compound  space group  system  functional  volume per atom [Å3/atom]  observed
Mg2 Pt3 Zn2  No. 12  -  r2SCAN meta-GGA  16.2  -
Ba1 Ge1 Pt1  No. 198  -  r2SCAN meta-GGA  26.1  volume = 25.59 Å³/atom (diffraction)
Co4 Fe3 Si1  No. 139  -  r2SCAN meta-GGA  11.2  -
Co2AlGe  Pmma  -  r2SCAN meta-GGA  11.6  -
Hf1 V3  No. 129  -  HSE06 hybrid DFT  15.4  -
Cu2 O1 Ti3  No. 213  -  r2SCAN meta-GGA  12.6  -
As2 Hg1 K2 Rb2  No. 166  -  r2SCAN+rVV10  39.3  -
Ag2 Mg1 Sc4 Zn1  No. 166  -  r2SCAN meta-GGA  20.3  -
Na$_{3}$CmI$_{6}$  No. 5  -  r2SCAN+rVV10  38.0  -
zinc metagermanate  No. 38  under uniaxial strain of +2% in the [010] direction  rigid-ion Morse (force field)  14.1  -
Au3 Cu1 Sc4  No. 123  -  DFT (PBEsol)  18.3  -
C3 Ge2 In1 N1 Si1  No. 6  -  HISS+SOC  12.0  -
N4 Ta2 Ti3  No. 164  -  r2SCAN meta-GGA  10.8  -
cristobalite-like GeSe2  I-42d  -  HSE06 hybrid DFT  28.6  -
Cd1 I6 Pb2  No. 162  external pressure of 1.5 GPa  rVV10  38.3  -
Mg2 N2 Zn1  No. 139  -  r2SCAN meta-GGA  11.9  -